DFT results

α-Hf was studied in r2SCAN+rVV10, where its isotropic shear modulus equals 62.8 GPa, its polycrystalline Young's modulus E equals 159 GPa, its isotropic Poisson ratio ν equals 0.265, its second-order elastic constant C11 equals 196 GPa, its second-order elastic constant C12 equals 73.8 GPa and its second-order elastic constant C13 equals 66.7 GPa. As measured, it has a shear modulus of 56 GPa (hcp, polycrystal, 298 K), a Young's modulus of 138 GPa (hcp), a Poisson's ratio of 0.26 (293 K), a C11 of 181.1 GPa (α, hcp, single crystal, 298 K, adiabatic), a C12 of 77.2 GPa (single crystal, 300 K) and a C13 of 66 GPa.